Simulation summary

perovskite MnO3Sm (for T = 300 K) was studied in r2SCAN+U, where its 50% thermal conductivity accumulation frequency at 100 nm grain size equals 81 cm^-1 and its 90% thermal conductivity accumulation frequency at 100 nm grain size equals 384 cm^-1. AlCoCuTa in F-43m was studied in r2SCAN, where its calculated energy band gap equals 0.00 eV. Within mBEEF, AuZn in P-6m2 is found to have a V/N of 18.4 A^3/atom. In experiments on AuZn (Pm-3m), the volume is 15.48 Å³/atom (diffraction). a film of rhombohedral CaSnF6 (01-12) on SiC (111)B (F-43m) was studied in r2SCAN+rVV10, where its work of interfacial separation equals 1.58 J/m2, its shortest nearest-neighbor distance across the interface equals 1.78 Å and its interface dipole potential equals 0.33 eV. Within HSE06, Zr on Si's site next to interstitial Cu in α-quartz SiO2 in P3221 (remark: the host may rearrange around Zr_Si–Cu_i(-1); shallow levels aren't counted) is found to have a lowest stable charge state of -1 e. Within r2SCAN, CeGe4La in I-4m2 is found to have an electric field gradient V_zz at La of 3.40 ×10²¹ V/m², a η_Q(La) of 0.04, an unsigned quadrupole coupling constant (QCC) of La of 16.9 MHz and a La NQR frequency ν_NQR (highest line) of 3.62 MHz. B2Co2MnMo in P21/m was studied in r2SCAN, where its ρ equals 8.24 g/cm³, its energy above the lowest-energy combination of other phases equals 66 meV atom⁻¹, its crystal binding energy relative to isolated atoms equals 5.43 eV per atom and its D(E_F) equals 0.44 per eV per atom. GeIrMnMo in F-43m was studied in LDA, where its second-order elastic constant C12 equals 214.8 GPa, its second-order elastic constant C44 equals 118.9 GPa, its largest local magnetic moment (spin contribution) equals 2.525 μ_B, its magnetocrystalline anisotropy energy (MAE, easy axis positive) equals 0.000 meV atom⁻¹, its MCA energy density (+ easy axis, − easy plane) equals 0.000 MJ/m³ and its local orbital moment on the most magnetic species equals 0.068 μ_B.